At the r²SCAN level, Ba2InPaO6 (Fm-3m) shows a Pa 6d orbital occupancy per atom of 1.8, a centroid of the occupied Pa 6d PDOS (E_VBM = 0) of -2.88 eV, a Pa 5f orbital occupancy per atom of 1.6, a centroid of the occupied Pa 5f PDOS (E_VBM = 0) of -1.74 eV, an O 2p orbital occupancy per atom of 4.9 and a centroid of the occupied O 2p PDOS (E_VBM = 0) of -1.84 eV.

According to r²SCAN+rVV10, a self-trapped hole (STH) in ZrS2 (R-3m) (remark: no self-trapped carrier was found) has a trapping energy E_trap of 0.00 eV.

According to GGA-PBEsol, La5Sn2Bi2 (Cmce) (wavelength: 633, thickness: 10) has a minimum principal-axis plasma energy ħω_p,min of 1.47 eV, a second-largest principal plasma energy ħω_p as a fraction of the largest of 0.90, a power reflection coefficient at 633 nm of 44 %, a plasmonic FOM (−Re ε/Im ε) at 633 nm of 0.00, a lightness L* of 73 and a CIELAB a* of -2.

At the r²SCAN+rVV10 level, CsNaSeCl6 (P312) shows an energy above the convex hull of 83 meV per atom, a cohesive energy of the solid of 2.65 eV/atom and a D_calc of 2.49 g/cc.

In experiments on Mg3Al2Si3O12 (Ia-3d), the formation enthalpy is -6290.8 kJ/mol (pyrope, 298 K, calorimetric). According to r²SCAN, pyrope (Mg3Al2Si3O12) has a ΔHf of -3.11 eV/atom.

According to r²SCAN, NiHf (R-3m) has a V/N of 16.8 Å3/atom.

At the r²SCAN level, Mn3Fe3PtCo (P4mm) shows a ΔHf of -0.05 eV/atom.

According to r²SCAN, the H interstitial complexed with the H interstitial in 2H-MoS2 (P63/mmc) has an association energy (H_i (q = 0) + H_i (q = 0) → (H_i-H_i) (q = 0), positive = bound) of 2.17 eV.

At the GGA-PBEsol level, Cr2Rh2CoNi (Pm) shows a V/N of 11.6 Å3/atom.

At the a Pourbaix diagram (r²SCAN, with tabulated energies of ions and oxides) level, Hf6N (P-31m) (pH: 7) shows a Gibbs free energy relative to the stable Pourbaix phases at 1.23 V and pH 7 of 9.21 eV/atom, a fraction of non-O, non-H atoms dissolved or released as gas at pH 7 and 1.23 V of 14 % and a volume ratio of oxygen-containing solid products to the parent phase at pH 7 and 1.23 V of 1.5.

At the r²SCAN+U level, Rb2NiF6 (Fm-3m) shows a Fröhlich coupling constant α for electrons of 10.8, a Frohlich coupling strength for holes of 19.1 and an average ħω_LO of 24 meV.

At the r²SCAN shifted to the HSE06 gap level, U2V2O11 (P21/c) shows a 589 nm refractive index for polarization 4° off the c-axis of 1.91, an index of refraction along b at a wavelength of 589 nm of 2.02 and a 589 nm index of refraction with vibration direction approximately normal to (100) of 2.03.

According to r²SCAN+U and HSE06, BiFe2ScO6 (R3) has an elastic stiffness C11 of 294 GPa, an elastic stiffness C12 of 148 GPa, an elastic stiffness C13 of 98.0 GPa, an elastic stiffness C33 of 208 GPa, an elastic stiffness C44 of 67.4 GPa and an elastic stiffness C14 of 7.9 GPa.

At the HSE06 + spin-orbit coupling level, SbSiTe3 (R-3) shows a S (undoped, 600 K) of -279 uV/K and a S (undoped, 900 K) of -135 uV/K.

At the r²SCAN, with independent particles level, AgPdO2 (Pmmm) (gap: HSE06) shows a film thickness required to reach an optical density of 3 at 193 nm of 67 nm, a film RI at 193 nm of 1.90 and an imaginary part of the film's refractive index at 193 nm of 1.59.

At the GGA-PBEsol level, Hf4Ta4MnRu7 (P-43m) shows a ΔHf of -0.49 eV/atom.